Computed values

* In₃Ga₂AsSb₄ in Cm: MACE-MPA-0+D3(BJ) (machine-learned potential) lowest optical phonon frequency at Γ (imaginary shown as negative) 37.11 cm-1
* PON in P2₁2₁2₁: r²SCAN volume per atom 13 A^3/atom
* Ba₂Nb₂O₇ in Cmc2₁, H interstitial, in the growth that favours it most: r²SCAN with HSE06 band edges defect formation enthalpy with the Fermi energy at midgap -0.14 eV
* V2Pd6Cu in Fmmm: r²SCAN EFG Vzz (V) 1.37 ×10²¹ V/m², EFG asymmetry (V) 0.22, absolute value of the nuclear quadrupole coupling constant of vanadium 1.72 MHz, highest V NQR frequency 0.367 MHz, EFG Vzz (Cu) -2.31 ×10²¹ V/m², EFG asymmetry (Cu) 0.25
* Cs₂AgH₃ in C2/c: r²SCAN dE_g/dP 50.3 meV/GPa, computed bandgap volume deformation potential αV -0.55 eV, computed volume deformation potential of the minimum direct band gap -1.61 eV, hydrostatic bulk modulus 10.9 GPa
* BaCu₂O₃ in Cmmm, temperature: 300: Boltzmann equation in the hybrid HSE06 (remark: without scattering by spins) average lattice thermal conductivity at 300 K from the Boltzmann transport equation (HSE06) 6.00 W m⁻¹ K⁻¹, lattice thermal conductivity along the least conductive direction at 300 K (BTE, HSE06) 3.27 W m⁻¹ K⁻¹, ratio of maximum to minimum directional lattice thermal conductivity at 300 K from the Boltzmann transport equation with HSE06 2.38
* Cs₂K₂HfS₄ in C222: r²SCAN electron band mass 0.57 m₀
* α-BaZn₂As₂: r²SCAN hole Fröhlich polaron binding energy 12 meV, electron polaron binding energy (Fröhlich model) 13 meV
* Zr6Ti4CuAg in I4/mmm: PET-MAD-S 1.6 (machine-learned potential) lowest optical phonon frequency at Γ (imaginary shown as negative) 75.88 cm-1
* Zr₂Ru₅B₂Sb in P4/mbm: r²SCAN D(EF) 0.31 per eV per atom
* Ag₂Hg₄Ni₃F₃₀ in P1̄, (001) surface: r²SCAN+rVV10 surface EA (semi-local DFT) 9.07 eV, surface ionization energy (IE) calculated with a semilocal XC functional 10.69 eV
* CsCl-type LuPd in Pm-3m: revPBE+D3 volume per atom 19 A^3/atom; vs experiment: volume 19.91 Å³/atom (diffraction)
* InO(NO₃) in R3̄, carriers: electrons: HSE06 with spin-orbit coupling where it matters electron band mass 0.71 m₀
* AgAlO2 in P63/mmc, +6.75% shear strain between [0001] and [11-20]: PBEsol E_strain 3.166 meV per atom, shearing stress 1.390 GPa
* TlGa₁₅As₁₆ in I4̄3m, (311) surface: r²SCAN surface energy σ 0.9 J/m²
* NbFeRh₂ in P4/mmm: r²SCAN + spin-orbit coupling mL(Nb) with spins along the c direction -0.010 μB, mL(Fe) with spins along the c direction 0.052 μB, orbital moment of Nb for a-axis magnetisation -0.010 μB